r2SCAN run on MgB2 contact to Ge (100) finished: interfacial energy σ = 0.76 J/m^2
r2SCAN run on Na2PdS2 [Cmc21] finished: Pd 4d electron count per atom (filled states) = 8.9, mean energy of the filled palladium 4d states measured from the valence band edge = -2.54 eV, S 3p electron count per atom (filled states) = 4.9, mean energy of the filled sulfur 3p states measured from the valence band edge = -2.52 eV
r2SCAN run on barium metasilicate [C2/c, No. 15] finished: Ba 5p electron count per atom (filled states) = 5.9, mean energy of the filled barium 5p states measured from the valence band edge = -9.91 eV, Si 3p electron count per atom (filled states) = 0.9, mean energy of the filled silicon 3p states measured from the valence band edge = -3.79 eV, O 2p electron count per atom (filled states) = 5.3, mean energy of the filled oxygen 2p states measured from the valence band edge = -2.01 eV
r²SCAN+rVV10 run on ZrAl3 (001) (I4/mmm)/BN (100) (F-43m) interface finished: closest atomic contact across the interface = 1.89 Å, interface dipole (ID) = -2.22 eV
HSE06 run on SiTeS [C2/m, No. 12] finished: theoretical min. direct gap = 2.32 eV, theoretical energy gap including spin-orbit interaction = 1.89 eV
r²SCAN+rVV10 run on Sb2S3 (100) (Pnma)/GaN (110) (F-43m) interface finished: work of separation (WoS) = 0.539 J/m^2, closest atomic contact across the interface = 2.22 Å, interface dipole (ID) = -0.294 eV
PBEsol run on Lu2Co3NiSi4 [Ibam], Ibam order with 25% unlike pairs finished: cell volume per atom = 13.8 A^3/atom
r2SCAN run on HfCo4Si2 [P42/mnm, No. 136] finished: density ρ = 8.97 g/cm³, formation energy with respect to competing phases = 79 meV per atom, cohesive energy of the solid = 5.40 eV per atom, D(E_F) = 0.71 per eV per atom
the study of a defect (r²SCAN+rVV10, along one configuration coordinate) run on SiOS3 [P31], N on O's site finished: acceptor emission bandwidth at RT = 0.30 eV, defect electron-phonon coupling strength (Huang-Rhys S) = 4.2
LDA run on Sb2Se2Te [R-3m] finished: cell volume per atom = 27.3 A^3/atom; vs measured: Sb2Se2Te (R3m): volume 28.79 Å³/atom (diffraction)
HSE06 run on NaRuP2O7 [C2, No. 5] finished: maximum absolute site-projected moment within Ru spheres = 0.65 μB
r2SCAN run on Mg15Si [P-6m2, No. 187] finished: shear modulus of elasticity = 18.2 GPa, Young modulus = 47.9 GPa, transverse contraction ratio = 0.31, density ρ = 1.87 g/cm³, hydrostatic bulk modulus = 42.2 GPa, elastic anisotropy index Aᵁ = 0.22
r2SCAN run on HfRuGa5 [P4/mmm] finished: N_5d(E_F) of Hf in states/(eV·Hf atom) = 0.49, N_4d(E_F) of Ru in states/(eV·Ru atom) = 0.64, N_4s(E_F) of Ga in states/(eV·Ga atom) = 0.044, N_4p(E_F) of Ga in states/(eV·Ga atom) = 0.21
revTPSS run on CaMg8Al4 [C2/m] finished: mean density of states in a window of roughly ±0.4 eV centred on E_F = 0.401 states/eV per atom
r²SCAN+rVV10 run on NaZnBi6 [R3m, No. 160] finished: cell volume per atom = 32.3 A^3/atom
r2SCAN run on crystalline TaYN2 on amorphous ZrO2 with 7 O/nm² between them (remark: a learned potential made the glass; this method failed its lab check) finished: metal gate effective work function = 3.730 eV
r2SCAN run on La4ZnGeO [Cmcm, No. 63] finished: density of electronic states at ε_F = 0.81 per eV per atom
r²SCAN+rVV10 run on CsAs2S4 [P-1, No. 2] finished: energy above the ground-state hull = 22 meV per atom, cohesive energy of the solid = 3.27 eV per atom, density ρ = 3.69 g/cm³
MACE-MPA-0+D3(BJ) (machine-learned potential) run on AcAgOTe [P4/nmm, No. 129] finished: C11 = 128.3 GPa, C12 = 50.38 GPa, C13 = 45.31 GPa, C33 = 72.48 GPa, C44 = 31.80 GPa
r2SCAN run on Ti9Ge7 [I-42m] finished: minimum directional plasma frequency = 1.47 eV, maximum directional plasma frequency ω_p,max = 2.77 eV, a-axis plasma frequency = 1.47 eV, ω_p,b = 1.47 eV, c-axis plasma frequency = 2.77 eV, Fermi velocity (RMS average) = 2.65 10⁵ m/s
r2SCAN run on inverse spinel nickel aluminate [Imma, No. 74], nickel 2p core state, reference: NiAl, in space group 221 finished: initial-state contribution to the core-level shift = 0.05 eV
r²SCAN+U run on ordered NpBr0.5Cl2.5 [Pm, No. 6] finished: Np 6d electron count per atom (filled states) = 1.6, Np 5f electron count per atom (filled states) = 4.2, mean energy of the filled neptunium 5f states measured from the valence band edge = -0.35 eV, Br 4p electron count per atom (filled states) = 5.3, mean energy of the filled bromine 4p states measured from the valence band edge = -2.41 eV, Cl 3p electron count per atom (filled states) = 5.4
r2SCAN run on Sc3Ru2PdIn3 [P-62m, No. 189] finished: Sc 3d electron count per atom (filled states) = 1.7, Sc 3d-band center vs. E_F (occupied states) = -1.80 eV, Ru 4d electron count per atom (filled states) = 7.6, Ru 4d-band center vs. E_F (occupied states) = -1.72 eV, Pd 4d electron count per atom (filled states) = 9.3, Pd 4d-band center vs. E_F (occupied states) = -3.51 eV
r2SCAN run on CsLuO2 [P63/mmc, No. 194] finished: E_form = -2.87 eV per atom